Calculated properties

DFT-r2SCAN run on chalcopyrite CdGeP2 (space group I-42d), T = 300 K finished: percentage ratio of third-order to harmonic forces under classical thermal sampling = 17, four-phonon share of heat-carrying phonon scattering in per cent = 11, tunnelling contribution as a percentage of thermal conductivity = 1
DFT-HSE06 run on zincblende CdTe, P replacing Te complexed with a Te-site vacancy (remark: shallow levels aren't counted) finished: most positive stable charge state = 1 e
DFT-r2SCAN run on monoclinic Pt2Te (space group C2/m) finished: absorptive part of the interband relative permittivity at 3 eV = 15, absorptive part of the interband relative permittivity at 5 eV = 7.8
DFT-r2SCAN run on TiSnO4 (space group I-4m2), at 300 K finished: percentage ratio of third-order to harmonic forces under classical thermal sampling = 13, four-phonon share of heat-carrying phonon scattering in per cent = 9, tunnelling contribution as a percentage of thermal conductivity = 4
the study of adsorption in HSE06+D4 (starting from r2SCAN's structures) run on orthorhombic SnCa2O4 (010) (space group Pbam) finished: energy of adsorption of hydrogen from D4-corrected HSE06 = 0.15 eV
DFT-r2SCAN run on α-Ga2O3(0001) contacted by TaRu finished: interfacial energy σ = -0.70 J m⁻²
DFT-r2SCAN run on Hf3VFe4 (space group P4/mmm) finished: calculated density = 11.2 g/cm3
DFT-r2SCAN run on Ni2SnSb (space group P-6m2) finished: nearest-neighbour Ni–Ni distance = 2.50 Å, shortest Ni–Sb bond length = 2.60 Å, shortest Ni–Sn bond length = 2.61 Å
r2SCAN with HSE06 band edges run on wurtzite AlN, Be replacing Al, in the growth limit that most favours this defect (remark: further charges may be stable) finished: formation energy for EF in the middle of the band gap = 0.95 eV
band alignment in G0W0 (on r2SCAN's bands) run on trigonal La2CsPS2 (0001) (space group P-3m1) finished: surface ionization energy (G0W0) = 2.07 eV, surface one-shot GW electron affinity at the most stable facet = 0.15 eV
DFT-PBEsol run on orthorhombic MoRu2Nb3 (space group Amm2) finished: min. optical phonon freq. at Γ (imag. as negative) = 121.5 cm⁻¹, λ = 0.642, electronic mean free path at T = 300 K = 3.723 nm
DFT-r2SCAN run on CeRh2Si (space group Cmcm) finished: elastic stiffness constant C11 = 190 GPa, elastic stiffness constant C12 = 102 GPa, elastic stiffness constant C13 = 95.8 GPa, elastic stiffness constant C22 = 198 GPa, elastic stiffness constant C23 = 116 GPa, elastic stiffness constant C33 = 206 GPa
DFT-r2SCAN run on rhombohedral V3Nb3Sb2 (space group R32) finished: net magnetic moment μ = 0.00 Bohr magnetons per atom
optB88-vdW run on TiSe2 (space group R-3m) finished: volume per atom = 22.9 Å³ per atom; vs experimental value: TiSe2 (P-3m1): volume 21.80 Å³/atom (diffraction)
r2SCAN+rVV10 run on monoclinic AuLa4AsTe2 (space group P2/m) finished: total spin magnetic moment with spin-orbit coupling = 0.21 μB per formula unit
v2-sregTM run on hexagonal ZnS, +1% (10-10) biaxial strain finished: calculated minimum direct band gap = 2.339 eV; vs experimental value: unstrained ZnS (2H, P63mc): band gap 3.91 eV (2 K, gap at Gamma)